compound, symmetry, case, functional, result, experiment
C11H16O2, P21, -, r²SCAN+rVV10, per-atom electron population of the occupied C(2p) states 2.9; occupied C 2p band center relative to the valence band maximum -4.61 eV; per-atom electron population of the occupied H(1s) states 0.7; occupied H 1s band center relative to the valence band maximum -4.90 eV; per-atom electron population of the occupied O(2p) states 4.6; occupied O 2p band center relative to the valence band maximum -3.21 eV, -
antiperovskite OSnSr3, -, "Sn-site B (BSn), under the most favorable growth conditions for the defect", r²SCAN+rVV10 with HSE06 band edges, "E_f(q = +1, EF = E_VBM) 3.33 eV; E_f(q = 0, EF = E_VBM) 3.03 eV; E_f(q = -1, EF = E_VBM) 3.12 eV", -
BiInS4Zn, Imma, holes in the valence band, HSE06+SOC, thermoelectric power (TEP) at 600 K with doping of 1e+18 per cubic centimetre 725 μV/K; thermoelectric power (TEP) at 600 K with doping of 1e+19 per cubic centimetre 526 μV/K; thermoelectric power (TEP) at 600 K with doping of 1e+20 per cubic centimetre 329 μV/K; thermoelectric power (TEP) at 600 K with doping of 1e+21 per cubic centimetre 139 μV/K, -
Ga4La, Imma, -, r²SCAN, "ħω_p (intraband, unscreened) 4.70 eV; lowest of the three principal unscreened plasma energies 4.18 eV; position of the lowest plasmon resonance 13.44 eV; localised surface plasmon Q factor (−ε1/ε2) for 633 nm light 0.63; fraction of incident sunlight absorbed by an opaque specimen 27 %; daylight transmission at 10 nm thickness 15 %", -
SZn, P63mc, temp. 300 K, r²SCAN, lattice contribution to the thermal conductivity 27 W/m·K; monoisotopic lattice thermal conductivity 30 W/m·K; phonon thermal conductivity κph in grains of size 100 nm 9.0 W/m·K; lattice thermal diffusivity 14 mm²/s; CV/V 1.91 MJ/(m³ K); specific-heat-weighted anharmonic phonon linewidth in percent of frequency 1.8, SZn (phase not stated): thermal conductivity = 27 W/(m K) (grade SZn(m))
Na2MnGaF7, P3121, -, r²SCAN+U, cell volume per atom 13 Å3/atom, volume = 13.00 Å³/atom (diffraction)
Bi5FO7, C2/m, -, r²SCAN+rVV10, energy above hull (E_hull) 72 meV/atom; cohesion energy 4.01 eV atom⁻¹; density 8.78 g/cm^3; formation energy E_f calculated with spin–orbit coupling (SOC) -1.261 eV atom⁻¹, -
Bi2PbSe2Te2, P2/m, [100] axis strained uniaxially by +3%, revTPSS, theoretical minimum direct band gap 0.416 eV, -